DFT results

Compound  Space group  Case  Theory  Remark  Result  expt.
rock-salt sodium bromide  -  -  WC  -  direction-averaged hole mass mh (harmonic mean) 0.963 m₀  -
rock-salt RbF  Fm-3m  at 2 GPa  PBEsol  doubtful  direction-averaged hole mass mh (harmonic mean) 2.345 m₀  -
InAl7N8  #8  -  PBEsol+D3  -  direction-averaged hole mass mh (harmonic mean) 0.944 m₀  -
MgCdZn8O10  #156  +2% uniaxial strain along [1-100]  MS2  -  direction-averaged hole mass mh (harmonic mean) 0.758 m₀  -
hexagonal trilithium phosphide  -  -1% biaxial strain in the (11-20) plane  PBE  -  direction-averaged hole mass mh (harmonic mean) 0.641 m₀  -
CdMnCl4  -  atomically thin sheet, +1% uniaxial strain in its plane, at right angles to a shortest lattice vector  PBE+U  doubtful  direction-averaged hole mass mh (harmonic mean) 1.114 m₀  -
KO3Br  #160  -  SCAN  -  direction-averaged hole mass mh (harmonic mean) 1.608 m₀  -
InGaO3  Cm  +3% biaxial strain in the (100) plane  PBE  doubtful  direction-averaged hole mass mh (harmonic mean) 2.378 m₀  -
vacancy-ordered double perovskite cesium chlorostannate  -  +1% biaxial strain in the (001) plane, other dimensions held  r2SCAN  doubtful  direction-averaged hole mass mh (harmonic mean) 1.974 m₀  -
sinoite (disilicon dinitride oxide)  -  at 12 GPa  LDA  -  direction-averaged hole mass mh (harmonic mean) 1.320 m₀  -
Sr3Ti2SnO9  #123  +4.5% biaxial strain in the (001) plane  PBE  doubtful  direction-averaged hole mass mh (harmonic mean) 1.311 m₀; E_strained − E_unstrained 45.72 meV atom⁻¹  -
Li4I3Br  #221  -  vdW-DF  -  direction-averaged hole mass mh (harmonic mean) 0.861 m₀  -
Zn2SeTe  P-4m2  +1% uniaxial strain along [001]  PBEsol  -  direction-averaged hole mass mh (harmonic mean) 0.184 m₀; E_strained − E_unstrained 0.223 meV atom⁻¹; σ (uniaxial, tension positive) 0.459 GPa  -
lithium hydride (LiH)  #225  -  PBE  -  direction-averaged hole mass mh (harmonic mean) 0.422 m₀; Voigt–Reuss–Hill shear modulus 43.29 GPa; Hill-averaged Young's modulus 93.17 GPa; C11 84.75 GPa; C12 12.55 GPa  shear modulus 35.6 GPa (polycrystal, 298 K, 7Li isotope, ultrasound), Young's modulus 77.6 GPa (powder, ultrasonic pulse-echo), C11 63.6 GPa (single crystal, ultrasonic sound velocity), C12 14.85 GPa (single crystal, 298 K, natural Li isotopes, adiabatic)
BeWO4  F-43m  -  r2SCAN  doubtful  direction-averaged hole mass mh (harmonic mean) 2.326 m₀  -
zinc-blende BP  F-43m  -0.75% biaxial strain in the (110) plane  GFN1-xTB (tight binding)  -  direction-averaged hole mass mh (harmonic mean) 0.240 m₀; E_strained − E_unstrained 1.675 meV atom⁻¹; mean biaxial stress (tension positive) -3.054 GPa  -
LaAgHf2O6  #123  -  SCAN  doubtful  direction-averaged hole mass mh (harmonic mean) 1.753 m₀  -
theta-aluminum(III) oxide  #12  at 2.5 GPa  optB88-vdW  -  direction-averaged hole mass mh (harmonic mean) 3.836 m₀  -
antifluorite dilithium selenide  -  at 3 GPa  r²SCAN+D4  -  direction-averaged hole mass mh (harmonic mean) 0.589 m₀  -
marcasite-type RuP2  Pnnm  -  WC  doubtful  direction-averaged hole mass mh (harmonic mean) 0.257 m₀  -
HfNiGe  #216  -2.4% biaxial strain in the (001) plane  PBEsol  -  direction-averaged hole mass mh (harmonic mean) 0.519 m₀; E_strained − E_unstrained 18.61 meV atom⁻¹; mean biaxial stress (tension positive) -7.874 GPa  -
zinc silicon nitride (ZnSiN2)  #166  -0.8% biaxial strain in the (0001) plane  PBE  -  direction-averaged hole mass mh (harmonic mean) 0.674 m₀; E_strained − E_unstrained 2.242 meV atom⁻¹; mean biaxial stress (tension positive) -4.975 GPa  -
AlInSb2  P-4m2  -  WC  -  direction-averaged hole mass mh (harmonic mean) 0.075 m₀  -
AlIn2P2As  #119  -  PBEsol  -  direction-averaged hole mass mh (harmonic mean) 0.158 m₀; Voigt–Reuss–Hill shear modulus 33.46 GPa; Hill-averaged Young's modulus 86.41 GPa; C11 122.5 GPa; C12 32.38 GPa  -
HfSn2S5Se  Cm  -  PBE+D3(BJ)  doubtful  direction-averaged hole mass mh (harmonic mean) 0.408 m₀  -
TiSiC2  P3m1  -  PBE  -  direction-averaged hole mass mh (harmonic mean) 0.624 m₀  -
ZnGeN2  R-3m  -  mBJ  -  direction-averaged hole mass mh (harmonic mean) 0.715 m₀  -
Sn2GeSi  P-4m2  -  r2SCAN  doubtful: the gap is so narrow that the bands may be inverted  direction-averaged hole mass mh (harmonic mean) 0.042 m₀  -
cubic K3Bi  Fm-3m  at 1 GPa  r2SCAN  doubtful  direction-averaged hole mass mh (harmonic mean) 0.434 m₀  -
lead monoselenide (PbSe)  #194  -  r2SCAN  -  direction-averaged hole mass mh (harmonic mean) 0.256 m₀  PbSe (Fm-3m): hole mass 0.34 m_e (weighted average)
zinc-blende GaP  F-43m  -  PBE  -  direction-averaged hole mass mh (harmonic mean) 0.214 m₀  hole mass 0.5 m_e (zincblende, 300 K)
Rb3KF4  #221  -  PBEsol  doubtful  direction-averaged hole mass mh (harmonic mean) 2.507 m₀  -